[DFT (r2SCAN)] Mg2AlO2(BO3) in P2/m: enthalpy of formation = -2.95 eV atom⁻¹
[r2SCAN, of the electrons alone, at long wavelengths] β-ZnMoO4: refr. index = 2.340, linear birefringence = 0.237
[DFT (r2SCAN)] MgCu2-type EuAl2: V/N = 21.7 Å³ per atom
[PBE+D3(BJ)] NbMoS3Se in P3m1: crystal density = 5.447 g/cc, mean nearest-neighbor separation = 2.453 Å, cell length a = 3.257 Å, lattice parameter c = 12.08 Å, average Nb-site bond length (6 nearest neighbors) = 2.456 Å
[PBEsol+DMFT at 600 K with a fixed double counting, paramagnetic] Ni2Pd4CuZn in I4/mmm, double counting: fixed, kelvin: 600: DMFT spectral gap in the paramagnetic state = 0.0 eV, largest long-lived local moment along one axis in paramagnetic DMFT = 0.7 μB, largest single-axis instantaneous local moment from dynamical mean-field theory = 1.07 μB
[DFT (r2SCAN)] CaRhP in Pnma: rms Fermi velocity = 3.80 10⁵ m/s
[an independent-particle absorption spectrum (r2SCAN, shifted to HSE06's gap)] LiBe2AlC2 in R3m: independent-particle electronic dielectric constant = 6.46, static birefringence Δn (IPA) = 0.039, long-wavelength refractive index (IPA) = 2.54, variation of the optical absorption onset with polarisation = 1.04 eV, computed absorption onset relative to the band gap = 1.94 eV
[DD-r2SCANH with spin-orbit coupling] LiCeNS in P4/nmm: minimum direct energy gap less the fundamental gap with the dielectric-dependent hybrid DD-r²SCANH = 0.00 eV
[DFT (PBE)] L12 ScGa3 in Pm-3m: V/N = 17.5 Å³ per atom [expt.: volume 17.17 Å³/atom (diffraction)]
[r2SCAN+rVV10] MnSnTe5 in I-4: rigidity modulus = 15.2 GPa, E = 36.8 GPa
[DFT (r2SCAN)] TiFeCoAl in P4/nmm: computed E_gap = 0.00 eV
[DFT (PBE)] GeS in Cmcm: magnetic moment per atom = 0.00 μB/atom
[DFT (PBEsol)] Ni3Pb in Pm-3m: longitudinal sound velocity v_l (polycrystalline) = 4.686 km s⁻¹, aggregate shear-wave velocity V_S = 2.448 km s⁻¹, Debye temperature from elastic constants = 345.1 K
[r2SCAN+D4] ZrO(TeO3) in P21/c: enthalpy of formation = -2.43 eV atom⁻¹
[DFT (r2SCAN)] o-Ni4B3: crystal density = 7.72 g/cc, E_hull (compound itself excluded from the hull) = -19 meV/atom, cohesive energy = 5.57 eV atom⁻¹, total DOS at the Fermi energy = 0.40 per eV per atom [expt.: density 7.55 g/cm³ (o-Ni4B3, orthorhombic)]
[DFT (r2SCAN)] ordered Cs0.2Na0.2Li0.6Cl in Pmc21: hydrostatic piezoelectric coefficient d_h = 0.0 pC/N, minimum principal converse piezoelectric coefficient d with the field along the polar axis = -2.2 pC/N, largest shear component of the piezoelectric tensor d_ij = 7.8 pC/N, maximum thickness-shear mode (TSM) coupling k² = 1.1 %
[DFT (r2SCAN)] Ba2DyMoO6 in Fm-3m: enthalpy of formation = -3.09 eV atom⁻¹
[PET-OMat-S (machine-learned potential)] IrCu in P-6m2: B_0 = 222 GPa
[rev-vdW-DF2] LiSrN in P42/mmc: enthalpy of formation = -0.63 eV atom⁻¹
[DFT (r2SCAN)] Th2FeNiI in P-6m2: enthalpy of formation = -0.47 eV atom⁻¹
[PBEsol, quasi-harmonic to first order] Y2Au2Cd in P4/mbm: α_L (directional mean, 300 K, PBEsol) = 13.4 10⁻⁶/K, average linear thermal expansion coefficient from 300 to 1000 K calculated with PBEsol = 13.8 10⁻⁶/K, thermodynamic Gruneisen parameter γ_th from PBEsol at T = 300 K = 1.93, isochoric thermal pressure coefficient at 300 K calculated with the PBEsol functional = 3.52 MPa/K
[r2SCAN, with faces that a learned potential relaxed and DFT didn't] CaMgGa2C6 in P6mm: E_form of a 5 nm particle from MLFF-relaxed slabs not re-relaxed in DFT = 0.007 eV atom⁻¹
[DFT (r2SCAN)] MoGaGe in Fdd2: crystal density = 8.76 g/cc, E_hull (compound itself excluded from the hull) = 31 meV/atom, cohesive energy = 4.25 eV atom⁻¹, total DOS at the Fermi energy = 0.59 per eV per atom
[DFT (PBEsol)] BaMg2Cd2 in I4/mmm: enthalpy of formation = -0.21 eV atom⁻¹
[PET-OMat-S (machine-learned potential)] NaLi2As in Fm-3m: minimum optical phonon frequency ω_min at the Γ point (imaginary modes negative) = 145.8 cm^-1
[DFT (PBE)] SrGa4As4 in P-3m1: V/N = 24.6 Å³ per atom
[DFT-LDA] HfNi2Ga in Fm-3m, on the lattice of TaNi2Ga: magnetic moment per atom = 0.00 μB/atom
[DFT (r2SCAN)] PbMn2O4 in Ama2: magnetic moment per atom = 0.00 μB/atom
[r2SCAN+U] Na23Tb3Mn10O36 in C2 (remark: 4f moments left out; the magnetic order is undecided): magnetic moment per atom = 0.25 μB/atom
[r2SCAN+U] FeSc2AlO6 in P-6m2: crystal density = 4.12 g/cc, E_hull (compound itself excluded from the hull) = 33 meV/atom
[r2SCAN+rVV10] Li2Ba6Cd2S9 in P3m1: magnetic moment per atom = 0.00 μB/atom
[DFT (r2SCAN)] Ru2Pt2NiAl5(110) in P4mm, t_film = 6.5 Å: computed E_gap = 0.00 eV